First-principles data

Compound & Space group & Case & Functional & Result & lab value \\
\hline
Sn2GeSi2 & C2/m, no. 12 & - & PBEsol & lattice parameter a 21.60 angstrom; cell length b 4.169 angstrom; unit-cell parameter c 5.945 angstrom; ρ_calc 4.713 g/cc; mean distance to the closest neighbouring atom 2.470 angstrom; cell angle beta (conventional cell) 105.3 deg & - \\
Zr3PtN & Cmcm & - & r2SCAN & lattice parameter a 3.362 angstrom; cell length b 11.42 angstrom; unit-cell parameter c 8.918 angstrom; ρ_calc 9.365 g/cc; mean distance to the closest neighbouring atom 2.393 angstrom; separation of the closest pair of atoms 2.287 angstrom & - \\
Ta2CS2 & C2/m & - & r²SCAN+D3(BJ) & lattice parameter a 5.672 angstrom; cell length b 3.270 angstrom; unit-cell parameter c 8.759 angstrom; ρ_calc 9.174 g/cc; mean distance to the closest neighbouring atom 2.327 angstrom; S–neighbour distance averaged over the 3 closest atoms 2.478 angstrom & - \\
In5AlAs6 & P3m1, no. 156 & uniaxial strain ∥ [1-100]: -2.25% & r2SCAN & lattice parameter a 4.195 angstrom; unit-cell parameter c 21.10 angstrom; ρ_calc 5.342 g/cc; mean distance to the closest neighbouring atom 2.577 angstrom; shortest bond length from In to its first coordination sphere 2.607 angstrom; distance from indium to the furthest atom in its first coordination sphere 2.657 angstrom & - \\
Ba4Cu3Ge20 & Pm-3n, no. 223 & - & r²SCAN+D4 & lattice parameter a 10.646 angstrom & a = 10.676 Å (diffraction) \\
Mg3Zn2O5 & Immm, no. 71 & 4 GPa & r2SCAN & lattice parameter a 2.974 angstrom; cell length b 4.195 angstrom; unit-cell parameter c 14.84 angstrom; ρ_calc 5.087 g/cc; mean distance to the closest neighbouring atom 2.083 angstrom; shortest bond length from Zn to its first coordination sphere 2.098 angstrom & - \\
Ti5Mo & P-1, no. 2 & - & r2SCAN & lattice parameter a 2.870 angstrom; cell length b 5.422 angstrom; unit-cell parameter c 6.932 angstrom; ρ_calc 5.522 g/cc; mean distance to the closest neighbouring atom 2.637 angstrom & - \\
POI3 & Pmn21, no. 31 & uniaxial strain ∥ [001]: +1% & HSE06+D3 & lattice parameter a 11.77 angstrom; cell length b 6.137 angstrom; unit-cell parameter c 5.706 angstrom; ρ_calc 3.447 g/cc; mean distance to the closest neighbouring atom 2.036 angstrom; shortest bond length from I to its first coordination sphere 2.411 angstrom & - \\
GaSH & P1, no. 1 & - & r²SCAN+D3(BJ) & lattice parameter a 3.576 angstrom; cell length b 3.577 angstrom; unit-cell parameter c 10.17 angstrom & - \\
Zn6SSe2Te3 & Pm & - & PBEsol & lattice parameter a 7.107 angstrom; cell length b 4.114 angstrom; unit-cell parameter c 10.04 angstrom & - \\
Cu2HgSiSe4 & I-42m, no. 121 & - & r2SCAN & lattice parameter a 5.754 angstrom; unit-cell parameter c 10.88 angstrom; ρ_calc 6.192 g/cc; mean distance to the closest neighbouring atom 2.381 angstrom; Cu–neighbour distance averaged over the 4 closest atoms 2.413 angstrom & Cu2HgSiSe4 (wurtz-stannite, Pmn21): density = 6.248 g/cm³ (300 K, X-ray) \\
Ti2Ag & I4/mmm, no. 139 & Ti-site Si, 1-in-18 replacement & r2SCAN & lattice parameter a 2.891 angstrom; unit-cell parameter c 12.14 angstrom; mean distance between the dopant and its 12 nearest neighbours 2.864 angstrom; relative change in volume per atom -0.986 % & - \\
C3H20Cl2N2O5Pt & P-1, no. 2 & 2 GPa & r²SCAN+D3(BJ) & lattice parameter a 6.135 angstrom; unit-cell parameter c 12.70 angstrom; ρ_calc 2.687 g/cc; mean distance to the closest neighbouring atom 1.135 angstrom; shortest bond length from Pt to its first coordination sphere 1.992 angstrom; distance from platinum to the furthest atom in its first coordination sphere 2.579 angstrom & C3H20Cl2N2O5Pt (P-1): a = 6.197, b = 8.163, c = 12.978 Å (single crystal, 150 K, single-crystal X-ray diffraction, on the paper's own axes) \\
Ba6SSe3Te2 & C2/m & -2.4% biaxial strain in the (100) plane & HSE06 & lattice parameter a 20.90 angstrom; cell length b 4.640 angstrom; unit-cell parameter c 9.314 angstrom; ρ_calc 5.085 g/cc; mean distance to the closest neighbouring atom 3.248 angstrom; shortest bond length from Ba to its first coordination sphere 3.203 angstrom & - \\
MgCdS2 & I-42d & - & r2SCAN & lattice parameter a 5.763 angstrom; unit-cell parameter c 11.54 angstrom; ρ_calc 3.480 g/cc; mean distance to the closest neighbouring atom 2.473 angstrom & - \\
Rh2NiZn4 & I4/mmm, no. 139 & - & r2SCAN & lattice parameter a 5.738 angstrom; unit-cell parameter c 6.010 angstrom; ρ_calc 8.828 g/cc; mean distance to the closest neighbouring atom 2.525 angstrom & - \\
HfTa2C & Cmmm, no. 65 & uniaxial strain ∥ [100]: +1% & r2SCAN & lattice parameter a 4.841 angstrom; cell length b 8.642 angstrom; unit-cell parameter c 3.082 angstrom; ρ_calc 14.23 g/cc; mean distance to the closest neighbouring atom 2.209 angstrom; shortest bond length from Ta to its first coordination sphere 2.139 angstrom & - \\
TiIr & Cmmm, no. 65 & - & r2SCAN & lattice parameter a 5.933 angstrom; cell length b 6.849 angstrom; unit-cell parameter c 2.922 angstrom; ρ_calc 13.43 g/cc; mean distance to the closest neighbouring atom 2.656 angstrom & - \\
Ta4CoCu3Al4 & Amm2, no. 38 & 20 GPa & r2SCAN & lattice parameter a 7.791 angstrom; cell length b 4.864 angstrom; unit-cell parameter c 8.240 angstrom; ρ_calc 11.50 g/cc; mean distance to the closest neighbouring atom 2.471 angstrom; shortest bond length from Co to its first coordination sphere 2.315 angstrom & - \\
MnZnGa2 & P4/mmm & Hg substituting for Zn, 1 in 8 & r2SCAN & lattice parameter a 3.945 angstrom; unit-cell parameter c 3.868 angstrom; mean distance between the dopant and its 12 nearest neighbours 2.839 angstrom; relative change in volume per atom 2.278 % & - \\
3R-CuGaO2 & - & - & AM05 & lattice parameter a 2.978 angstrom; unit-cell parameter c 17.134 angstrom & a = 2.98 Å (delafossite) \\
MgCd2Zn3Te6 & Cm, no. 8 & - & HSE06 & lattice parameter a 14.94 angstrom; cell length b 4.476 angstrom; unit-cell parameter c 12.67 angstrom; ρ_calc 5.260 g/cc; mean distance to the closest neighbouring atom 2.704 angstrom; cell angle beta (conventional cell) 115.5 deg & - \\
CsAgS3 & C2/c, no. 15 & - & HSE06 & lattice parameter a 6.220 angstrom; cell length b 13.77 angstrom; unit-cell parameter c 7.733 angstrom; ρ_calc 3.630 g/cc; mean distance to the closest neighbouring atom 2.428 angstrom; cell angle beta (conventional cell) 111.4 deg & - \\
NiAgIn4 & P4/mmm & at 3 GPa & r2SCAN & lattice parameter a 4.367 angstrom; unit-cell parameter c 6.553 angstrom; ρ_calc 8.315 g/cc; mean distance to the closest neighbouring atom 2.676 angstrom; shortest bond length from Ni to its first coordination sphere 2.648 angstrom; distance from nickel to the furthest atom in its first coordination sphere 2.648 angstrom & - \\